HSE06 run on NaAcPH (space group P4/nmm) finished: density = 5.641 g/cm³, mean distance to the nearest neighbour = 2.747 Å, lattice constant a = 4.222 Å, lattice constant c = 9.313 Å, mean distance from the Na site to its 4 nearest neighbours = 2.926 Å
r2SCAN with HSE06 band edges run on Ba2ZnSi2O7 (space group #15), Al_Zn (remark: further charges may be stable) finished: transition level above valence band (+1/-1) = 5.64 eV, transition level below conduction band (+1/-1) = 0.27 eV
r2SCAN run on FeIrSe4 (space group P21/c) finished: net magnetic moment = 0.0 μB per atom
HSE06 + SOC run on BeSnP2 (space group #122) finished: undoped conductivity over relaxation time (900 K) = 0.00043 ×10¹⁸ per Ω m s
r2SCAN+rVV10 run on C4H4CuO6 (space group #18) finished: volume = 9 Å³ per atom [observed: volume 8.75 Å³/atom (200 K, diffraction)]
r2SCAN run on BaSrMgTaO6 (space group F-43m) finished: Curie temperature = 135 K, mean field temperature = 184 K, Curie Weiss temperature = 184 K, magnon bandwidth = 914 meV
r2SCAN run on Sc2NiPtC (space group P4/mmm) finished: resistivity times mean free path along worst axis = 19.4 ×10⁻¹⁶ Ω m²
PBEsol run on monoclinic zirconia, vanadium replacing Zr, 1 out of 8 finished: net spin moment of the cell = 1 μB
r2SCAN+U+rVV10 shifted to the HSE06 gap run on LiFe2Br6 (space group #15) finished: onset of direct absorption at 10 per μm = 1.96 eV
r2SCAN run on Na2PdF4 (space group #14) (remark: One compound that might be among its lowest competing phases, Na17Pd15F48 (from the Materials Project, space group P1, with 160 atoms in its primitive cell), went uncalculated, so the energy above the hull may be too low) finished: energy above hull = 0.0 meV/atom
r2SCAN + SOC run on AgInGeSe4 (space group I-4), electrons finished: highest power factor over relaxation time (with a coefficient of at least 100 microvolt per K, 900 K) = 7.4 ×10¹⁰ W/(m K² s)
r2SCAN run on Ag2Zn4Ga (space group #12) finished: interband ε2 (0.5 eV) = 52, interband ε2 (0.75 eV) = 33, interband ε2 (1 eV) = 30, interband ε2 (1.25 eV) = 41, interband ε2 (1.5 eV) = 40, interband ε2 (2 eV) = 28